[experimental] Nb (Im-3m, 2 atoms per cell, 293 K, X-ray diffraction): volume of the conventional unit cell = 35.94 Å³, or 17.97 Å³ per atom
[experimental] C6H10N2O4 (Ibam, Z = 4, single crystal, 293 K, single-crystal X-ray diffraction): volume of the conventional unit cell = 719.3 Å³, or 8.17 Å³ per atom
[experimental] LaZnAsO (P4/nmm, Z = 2, powder): volume of the conventional unit cell = 152.1 Å³, or 19.01 Å³ per atom
[experimental] ZrS2O8 (Pnma, Z = 4, diffraction): volume of the conventional unit cell = 510.5 Å³, or 11.60 Å³ per atom
[experimental] Na5LuW4O16 (I41/a, Z = 4, diffraction): volume of the conventional unit cell = 1463 Å³, or 14.07 Å³ per atom
[experimental] Hg2I2 (tetragonal, I4/mmm, 8 atoms per cell): volume of the conventional unit cell = 281 Å³, or 35.13 Å³ per atom
[experimental] NpO2 (fluorite, Fm-3m, 12 atoms per cell): volume of the conventional unit cell = 160.4 Å³, or 13.37 Å³ per atom
[experimental] TiB2 (P6/mmm, Z = 1, powder, 300 K, X-ray diffraction): volume of the conventional unit cell = 25.66 Å³, or 8.55 Å³ per atom
[experimental] Zr6Fe23 (Fm-3m, 116 atoms per cell, diffraction): volume of the conventional unit cell = 1598 Å³, or 13.77 Å³ per atom
[experimental] C7H8O (P21, Z = 2, 210 K, diffraction): volume of the conventional unit cell = 306.1 Å³, or 9.56 Å³ per atom
[experimental] YbP (Fm-3m, Z = 4, diffraction): volume of the conventional unit cell = 171.1 Å³, or 21.39 Å³ per atom
[experimental] C6H10O3 (C2/c, 152 atoms per cell, 293 K, diffraction): volume of the conventional unit cell = 1304 Å³, or 8.58 Å³ per atom
[experimental] CsCuS6 (P-1, Z = 4, diffraction): volume of the conventional unit cell = 807.5 Å³, or 25.24 Å³ per atom
[experimental] CsAl(MoO4)2 (P-3m1, 12 atoms per cell): volume of the conventional unit cell = 214.5 Å³, or 17.87 Å³ per atom
[experimental] SrFe12O19 (P63/mmc, Z = 2, combustion-synthesised fine powder, ODH fuel, X-ray diffraction): volume of the conventional unit cell = 695.3 Å³, or 10.86 Å³ per atom
[experimental] Ru7B3 (P63mc, Z = 2, single crystal, X-ray diffraction): volume of the conventional unit cell = 227.6 Å³, or 11.38 Å³ per atom
[experimental] MgI2 (CdI2 type, P-3m1, 3 atoms per cell): volume of the conventional unit cell = 102.4 Å³, or 34.14 Å³ per atom
[experimental] Ba2YOsO6 (cubic ordered double perovskite, Fm-3m, Z = 4, 290 K, neutron powder diffraction): volume of the conventional unit cell = 583 Å³, or 14.58 Å³ per atom
[experimental] Al7C3N3 (12H, P63mc, Z = 2): volume of the conventional unit cell = 285.7 Å³, or 10.99 Å³ per atom
[experimental] PuPt3 (Pm-3m, 4 atoms per cell, diffraction): volume of the conventional unit cell = 69.17 Å³, or 17.29 Å³ per atom
[experimental] YbB2 (hexagonal, P6/mmm, 3 atoms per cell): volume of the conventional unit cell = 34.14 Å³, or 11.38 Å³ per atom
[experimental] YTe (Fm-3m, 8 atoms per cell): volume of the conventional unit cell = 226.2 Å³, or 28.28 Å³ per atom
[experimental] BaGeF6 (R-3m, hexagonal axes, Z = 3, diffraction): volume of the conventional unit cell = 327.1 Å³, or 13.63 Å³ per atom
[experimental] TaAs (tetragonal I4_1md, I41md, Z = 4, 300 K, synchrotron powder XRD): volume of the conventional unit cell = 137.6 Å³, or 17.20 Å³ per atom